According to r²SCAN, orthorhombic SrLaCuN2 [Pnma, orthorhombic] has a density of 5.65 g/cm³, an energy above competing phases of 91 meV/atom and a cohesive energy of 4.69 eV/atom.
According to r²SCAN, NbTi3Ge2 [I4mm] has a density of 6.501 g/cm³, a mean distance to the nearest neighbour of 2.641 Å, a lattice constant a of 3.670 Å, a lattice constant c of 14.48 Å and a mean distance from the Nb site to its 5 nearest neighbours of 2.671 Å.
At the r2SCAN+rVV10 level, Ti(CO3)2 [R-3] shows a density of 2.80 g/cm³, an energy above competing phases of 53 meV/atom and a cohesive energy of 6.16 eV/atom.
According to r²SCAN, monoclinic CaPtGa2O5 [P2/m, monoclinic] has a density of 7.25 g/cm³, an energy above competing phases of 117 meV/atom, a cohesive energy of 4.99 eV/atom and a states at Fermi level of 0.05 per eV per atom.
At the r²SCAN level, hexagonal Ba3SrRu2O9 [P63/mmc, hexagonal] shows a density of 5.98 g/cm³, an energy above competing phases of -37 meV/atom and a cohesive energy of 5.37 eV/atom.
At the r²SCAN level, tetragonal ordered FeCo2Al0.5Ga0.5C [I4/mmm, tetragonal] shows a density of 7.362 g/cm³, a mean distance to the nearest neighbour of 2.029 Å, a lattice constant a of 5.318 Å, a lattice constant c of 7.466 Å, a mean distance from Al to its 12 nearest neighbours of 2.653 Å and a mean distance from Ga to its 12 nearest neighbours of 2.653 Å.
According to GGA-PBEsol, hexagonal Zr3Ta2Zn3C [P63/mcm, hexagonal] has a density of 9.64 g/cm³, an energy above competing phases of 94 meV/atom and a states at Fermi level of 0.74 per eV per atom.
At the GGA-PBEsol level, monoclinic Pb4ZnSeTe4 [Cm, monoclinic] shows a density of 7.972 g/cm³, a mean distance to the nearest neighbour of 2.890 Å, a lattice constant a of 14.77 Å, a lattice constant b of 4.429 Å, a lattice constant c of 11.10 Å and a β of the conventional cell of 121.6 °.
According to vdW-DF-cx, TiSe3 [P21/m] has a density of 5.72 g/cm³, an energy above competing phases of 1 meV/atom and a states at Fermi level of 0.30 per eV per atom.
Experiment gives unstrained TaCo2 (α, MgZn2 type, P63/mmc) a density of 12.73 g/cm³ (X-ray density, X-ray diffraction). At the GGA-PBEsol level, cubic TaCo2 [Fd-3m, cubic] ((001)-plane biaxial strain: -0.75%) shows a density of 13.65 g/cm³, a mean distance to the nearest neighbour of 2.466 Å, a shortest distance from Co to its first shell of neighbours of 2.331 Å, a longest distance from Co to its first shell of neighbours of 2.348 Å and a strain normal to the (001) plane of 0.692 %.
At the GGA-PBEsol level, orthorhombic Li2FeGeSe4 [Pmn21, orthorhombic] shows a density of 4.166 g/cm³, a mean distance to the nearest neighbour of 2.410 Å, a lattice constant a of 7.822 Å, a lattice constant b of 7.114 Å, a lattice constant c of 6.565 Å and a mean distance from the Li site to its 4 nearest neighbours of 2.528 Å.
As measured, Mn2Co3Ge (P63/mmc) has a = 4.803, c = 7.739 Å (X-ray diffraction). At the GGA-PBEsol level, hexagonal Mn2Co3Ge [P63/mmc, hexagonal] shows a density of 8.370 g/cm³, a mean distance to the nearest neighbour of 2.411 Å, a lattice constant a of 4.710 Å, a lattice constant c of 7.421 Å and a mean distance from the Mn site to its 16 nearest neighbours of 2.755 Å.
At the r²SCAN level, LiMg32Pt16Sn15 [Fmm2] shows a density of 7.60 g/cm³, an energy above competing phases of 19 meV/atom, a cohesive energy of 3.67 eV/atom and a states at Fermi level of 0.16 per eV per atom.
According to r2SCAN+rVV10, monoclinic In2Sn2O5 [P2/c, monoclinic] has a density of 6.44 g/cm³, an energy above competing phases of 87 meV/atom and a cohesive energy of 4.57 eV/atom.
At the r2SCAN+U level, monoclinic Ca3NiV12O32 [C2/m, monoclinic] shows a density of 3.50 g/cm³ and an energy above competing phases of 27 meV/atom.
According to r²SCAN, monoclinic Sr3ZrO5 [P21, monoclinic] has a density of 4.86 g/cm³, an energy above competing phases of 82 meV/atom and a cohesive energy of 6.05 eV/atom.